First-principles data

We ran Boltzmann equation in r2SCAN+U on rhombohedral BiFeO3 (R3c) (remark: without scattering by spins) and found that its ratio of the best direction's lattice thermal conductivity to the worst's at 300 K by the Boltzmann equation in r2SCAN+U is 1.03, its lattice thermal conductivity in its worst direction at 300 K by the Boltzmann equation in r2SCAN+U is 3.76 W/(m K) and its mean lattice thermal conductivity in r2SCAN+U at 300 K is 3.84 W/(m K). In the lab, BiFeO3 (R3c) shows a thermal conductivity of 2.17 W/(m K) (295 K, optothermal Raman thermometry).

When GeVO4 (I41md) is calculated with Boltzmann equation in r2SCAN+U (remark: without scattering by spins), the ratio of the best direction's lattice thermal conductivity to the worst's at 300 K by the Boltzmann equation in r2SCAN+U is 1.28, the lattice thermal conductivity in its worst direction at 300 K by the Boltzmann equation in r2SCAN+U is 17.19 W/(m K) and the mean lattice thermal conductivity in r2SCAN+U at 300 K is 18.82 W/(m K).

We ran Boltzmann equation in r2SCAN+U on trirutile NiSb2O6 (remark: without scattering by spins) and found that its ratio of the best direction's lattice thermal conductivity to the worst's at 300 K by the Boltzmann equation in r2SCAN+U is 1.20, its lattice thermal conductivity in its worst direction at 300 K by the Boltzmann equation in r2SCAN+U is 28.19 W/(m K) and its mean lattice thermal conductivity in r2SCAN+U at 300 K is 30.04 W/(m K).